DFT results

r²SCAN and HSE06 predicts that Ba3CuPtO6 (space group C2/c) has an optical dielectric constant of 4.48, a lattice contribution to the permittivity ε_latt of 8.25, a real part of the refractive index of 2.12, a birefringence Δn of 0.175, a sub-bandgap reflectance of 0.128 and an electronic polarizability of 22.1 Å³ per formula unit.
HSE06 hybrid DFT predicts that YF3 (yttrium fluoride) (space group #176) has an optical dielectric constant of 2.29, a real part of the refractive index of 1.51, a birefringence Δn of 0.048, a sub-bandgap reflectance of 0.042 and an electronic polarizability of 3.84 Å³ per formula unit. Measurements on YF3 (Pnma) find an electronic permittivity of 2.453 (along c, 295 K, polarized infrared reflectance) and a refractive index of 1.46 (at 2500 nm).
HSE06 hybrid DFT predicts that MgCoF6 (space group #148) has an optical dielectric constant of 2.62, a real part of the refractive index of 1.62, a birefringence Δn of 0.012, a sub-bandgap reflectance of 0.056 and an electronic polarizability of 7.49 Å³ per formula unit.
r2SCAN meta-GGA gives RbNdP4O12 (rubidium neodymium tetraphosphate) (space group #15) an optical dielectric constant of 2.58, a lattice contribution to the permittivity ε_latt of 4.37, a real part of the refractive index of 1.61, a birefringence Δn of 0.005, a sub-bandgap reflectance of 0.054 and an electronic polarizability of 20.8 Å³ per formula unit.
r2SCAN meta-GGA predicts that SrS2 (strontium disulfide) (space group #140) has an optical dielectric constant of 4.94, a lattice contribution to the permittivity ε_latt of 4.48, a real part of the refractive index of 2.22, a birefringence Δn of 0.247, a sub-bandgap reflectance of 0.144 and an electronic polarizability of 9.77 Å³ per formula unit.
r2SCAN meta-GGA gives Nb2Te3O11 (space group P21212) (remark: has imaginary modes) an optical dielectric constant of 4.49, a real part of the refractive index of 2.12, a birefringence Δn of 0.186, a sub-bandgap reflectance of 0.129, an electronic polarizability of 31.8 Å³ per formula unit and an ω_LO,max of 952 cm-1.
PBEsol+U predicts that alpha-iron(III) oxide has an optical dielectric constant of 8.91, a lattice contribution to the permittivity ε_latt of 17.6, a real part of the refractive index of 2.99, a birefringence Δn of 0.215, a sub-bandgap reflectance of 0.248 and an electronic polarizability of 8.71 Å³ per formula unit. Experiment gives it an electronic permittivity of 6.7 (α, along c, 298 K, infrared-active phonon modes), a refractive index of 3.01 (at 589 nm, 298 K) and a size of the birefringence of 0.28 (hematite, at 589 nm, uniaxial negative).
r2SCAN meta-GGA gives Ca2Nb2O7 (calcium pyroniobate) (space group #4) an optical dielectric constant of 4.47, a lattice contribution to the permittivity ε_latt of 31.5, a real part of the refractive index of 2.11, a birefringence Δn of 0.119, a sub-bandgap reflectance of 0.128 and an electronic polarizability of 17.9 Å³ per formula unit. Measurements on it find a refractive index of 1.97 (single crystal, least principal value).